Simulation summary

When Ce3CI5 [P-1, #2] is calculated with r2SCAN+U, the largest on-site spin moment (sphere-integrated) is 1.03 μB.

When Os2Yb [P63/mmc, #194] is calculated with DFT-r2SCAN, the largest on-site spin moment (sphere-integrated) is 0.37 μB.

When MnLi2Cl5 [Cm, #8] is calculated with r2SCAN+U, the largest on-site spin moment (sphere-integrated) is 3.74 μB.

When Hf2FeCaN4 [Cmcm, #63] is calculated with DFT-r2SCAN, the largest on-site spin moment (sphere-integrated) is 2.71 μB.

When Sr2NbVO6 [I4/m] is calculated with r2SCAN+U, the largest on-site spin moment (sphere-integrated) is 1.44 μB.

We ran DFT-r2SCAN on VHf2S4 [C2/m, #12] and found that its largest on-site spin moment (sphere-integrated) is 2.06 μB.

We ran DFT-r2SCAN on NiMn2Zr3 [P4/mmm, #123] and found that its largest on-site spin moment (sphere-integrated) is 3.62 μB.

We ran r2SCAN+U+rVV10 on Ti2In3Cl9 [Cmc21, #36] and found that its largest on-site spin moment (sphere-integrated) is 0.79 μB and its ΔE (lowest non-altermagnetic order minus lowest altermagnetic order) is -0.2 meV per magnetic atom.

When VCuS2 [P63/mmc, #194] is calculated with DFT-r2SCAN, the largest on-site spin moment (sphere-integrated) is 0.93 μB.

We ran DFT-r2SCAN on Ir6RhCr5 [Immm, #71] and found that its largest on-site spin moment (sphere-integrated) is 2.63 μB.

We ran r2SCAN+U on spinel cobalt rhodium oxide and found that its largest on-site spin moment (sphere-integrated) is 2.48 μB. When it is measured, the ordered moment is 3.11 μB (cubic spinel, for Co, 4 K, neutron powder diffraction).

When Nb2CoRh5 [Amm2] is calculated with DFT-r2SCAN, the largest on-site spin moment (sphere-integrated) is 1.75 μB.

We ran r2SCAN+U on orthorhombic lanthanum titanium trioxide [Pnma, #62] and found that its largest on-site spin moment (sphere-integrated) is 0.65 μB, its average spin splitting in the highest 1 eV of occupied states is 0.008 eV, its avg. spin splitting (CBM to CBM + 1 eV) is 0.009 eV and its ΔE (lowest non-altermagnetic order minus lowest altermagnetic order) is 2.3 meV per magnetic atom. Measurements on it find an ordered moment of 0.45 μB (orthorhombic distorted perovskite, for Ti).

We ran r2SCAN+U on Np2BiRb3O9 [P-3m1, #164] and found that its largest on-site spin moment (sphere-integrated) is 1.11 μB.

We ran r2SCAN+rVV10 on MnCeCsTe3 [Cmcm, #63] and found that its largest on-site spin moment (sphere-integrated) is 4.30 μB and its ΔE (lowest non-altermagnetic order minus lowest altermagnetic order) is -8.9 meV per magnetic atom.

When Cr3MgO9 [Cc, #9] is calculated with r2SCAN+U, the largest on-site spin moment (sphere-integrated) is 0.65 μB, the average spin splitting in the highest 1 eV of occupied states is 0.008 eV, the avg. spin splitting (CBM to CBM + 1 eV) is 0.020 eV and the ΔE (lowest non-altermagnetic order minus lowest altermagnetic order) is 0.3 meV per magnetic atom.

When Y5ZrZn6 [Cmmm] is calculated with DFT-r2SCAN, the largest on-site spin moment (sphere-integrated) is 0.49 μB.

When Sc3Mn2Ga6 [Pnma] is calculated with DFT-r2SCAN, the largest on-site spin moment (sphere-integrated) is 3.52 μB and the ΔE (lowest non-altermagnetic order minus lowest altermagnetic order) is -17 meV per magnetic atom.

We ran r2SCAN+U+rVV10 on MnAg2RbCl6 [P-1, #2] and found that its largest on-site spin moment (sphere-integrated) is 4.46 μB.

When Cr2C (dichromium carbide) [Pnnm, #58] is calculated with DFT-r2SCAN, the largest on-site spin moment (sphere-integrated) is 1.89 μB and the ΔE (lowest non-altermagnetic order minus lowest altermagnetic order) is -61 meV per magnetic atom.

We ran r2SCAN+U+rVV10 on SnMnCa2Cl8 [P2/m, #10] and found that its largest on-site spin moment (sphere-integrated) is 4.51 μB.

We ran DFT-r2SCAN on Zn2InRuO6 [C2/c] and found that its largest on-site spin moment (sphere-integrated) is 1.46 μB.

When IrFeNb6 [Pm-3, #200] is calculated with DFT-r2SCAN, the largest on-site spin moment (sphere-integrated) is 2.67 μB.

We ran DFT-r2SCAN on MoNaTeO6 [P-31c, #163] and found that its largest on-site spin moment (sphere-integrated) is 0.43 μB.

We ran DFT-r2SCAN on Au2Pd6Mn [P-1, #2] and found that its largest on-site spin moment (sphere-integrated) is 4.26 μB.

When Ga5PdU [P4/mmm, #123] is calculated with DFT-r2SCAN, the largest on-site spin moment (sphere-integrated) is 2.19 μB. Experiment gives it an ordered moment of 0.33 μB (single crystal, for U, neutron diffraction).

We ran r2SCAN+rVV10 on C5H8Cl3MnNO [P21/c, #14] and found that its largest on-site spin moment (sphere-integrated) is 4.23 μB, its average spin splitting in the highest 1 eV of occupied states is 0.001 eV, its avg. spin splitting (CBM to CBM + 1 eV) is 0.002 eV and its ΔE (lowest non-altermagnetic order minus lowest altermagnetic order) is 0.0 meV per magnetic atom.

We ran r2SCAN+rVV10 on CrTe5 [P2/m, #10] and found that its largest on-site spin moment (sphere-integrated) is 3.07 μB.

We ran DFT-r2SCAN on antiperovskite TlTi3N and found that its largest on-site spin moment (sphere-integrated) is 0.48 μB.

We ran DFT-r2SCAN on TaWCo6 [P-6m2] and found that its largest on-site spin moment (sphere-integrated) is 1.18 μB.

When IrSnAlO6 [P-31c, #163] is calculated with DFT-r2SCAN, the largest on-site spin moment (sphere-integrated) is 0.74 μB.

We ran DFT-r2SCAN on UGa3 [Pm-3m] and found that its largest on-site spin moment (sphere-integrated) is 2.22 μB. When it is measured, the ordered moment is 0.82 μB (AuCu3 type, for U).